1. Ba5(PO4)3Cl [P63/m]: r2SCAN distance to the next valence band 0.00 eV
2. orthorhombic GeMg<sub>2</sub>N<sub>4</sub>Si [Pmn2<sub>1</sub>, orthorhombic]: r2SCAN bulk over shear modulus 1.88, longitudinal sound speed 8.81 km/s, transverse sound speed 4.92 km/s, mean sound speed 5.47 km/s, Debye temperature 730 K, minimum lattice thermal conductivity 2.1 W/(m K)
3. CoGeO3 [C2/c]: PBEsol+DMFT largest lasting moment of a d shell in the paramagnet 2.888 μB, largest instantaneous moment of a d shell 2.909 μB
4. orthorhombic CoPTi [Pnma, orthorhombic]: r2SCAN wavelength (dip in reflectance) 550 nm, reflectance (dip in reflectance) 50 %
5. Hg<sub>0.25</sub>Mg<sub>0.75</sub>Te/InSb heterostructure on Hg<sub>0.25</sub>Mg<sub>0.75</sub>Te(110): HSE06 with spin–orbit coupling hole barrier from the first layer into the second -1.196 eV, calculated first layer's gap 1.845 eV, calculated second layer's gap 0.109 eV
6. Nb5W2 [I4/mmm], (100) surface, 6.4 Å film: r2SCAN mean distance to the nearest neighbour 2.664 Å, distance between the film's outermost nuclei 4.922 Å, shortest distance between two atoms 2.567 Å
7. hafnium tin carbide MAX phase [P6<sub>3</sub>/mmc, hexagonal]: vdW-DF2 bulk modulus 119 GPa; vs measured: bulk modulus = 169 GPa (MAX phase)
8. TiP2O7 [Pa-3]: r2SCAN electron Frohlich coupling 3.61, electron polaron binding 339 meV, mean longitudinal polar phonon 89 meV
9. triclinic C<sub>22</sub>H<sub>28</sub>Cd<sub>2</sub>Cl<sub>2</sub>N<sub>4</sub>O<sub>6</sub> [P-1, triclinic]: r2SCAN+rVV10 field gradient Vzz (Cd) -8.10 ×10²¹ V/m², field gradient's asymmetry (Cd) 0.80, field gradient Vzz (Cl) -7.39 ×10²¹ V/m², field gradient's asymmetry (Cl) 0.26, quadrupole coupling size (Cl) 14.6 MHz, highest NQR line (Cl) 7.38 MHz
10. hexagonal CaSnSr [P6<sub>3</sub>/mmc, hexagonal]: r2SCAN interband onset 0.57 eV, sunlight absorbed by an opaque piece 54 %, daylight through a 10 nm film 19 %, width of hyperbolic range 0.00 eV, mean interband ε2 from 800 to 2500 nm 6.0
11. A15 Nb3Si [Pm-3n]: r2SCAN volume 17 Å³ per atom; vs measured: Nb3Si (Pm-3m): volume = 18.79 Å³/atom (diffraction)
12. triclinic Li<sub>4</sub>MnNb<sub>2</sub>O<sub>12</sub>W [P1, triclinic]: r2SCAN+U Neel temperature 10 K, mean field temperature 16 K, Curie Weiss temperature -7.5 K, magnon bandwidth 3.4 meV, fastest magnon speed 1.6 km/s, slowest magnon speed 0.69 km/s
13. monoclinic GeSi<sub>5</sub> [P2/c, monoclinic], +3% biaxial strain in the (001) plane: r2SCAN energy relative to the unstrained cell 19.31 meV/atom, mean in-plane stress, positive in tension 4.836 GPa
14. ZnBeS2 [P3m1], at 300 K: r2SCAN cubic forces at classical thermal displacements percent of harmonic 17, four phonon percent of heat carrying phonons scattering 8, tunnelling percent of conductivity 0.00
15. TiN(001) on YF3(010) (β-YF3 structure): r2SCAN+rVV10 (remark: this method failed a lab check: a work of adhesion's change between two substrates) work of separation 0.460 J/m², work of adhesion (at most twice the metal's surface energy) 0.464 J/m², contact angle 138 degrees
16. orthorhombic divanadium pentoxide [Pmmn, orthorhombic]: HSE06 calculated band gap 3.7 eV; vs measured: band gap = 2.2 eV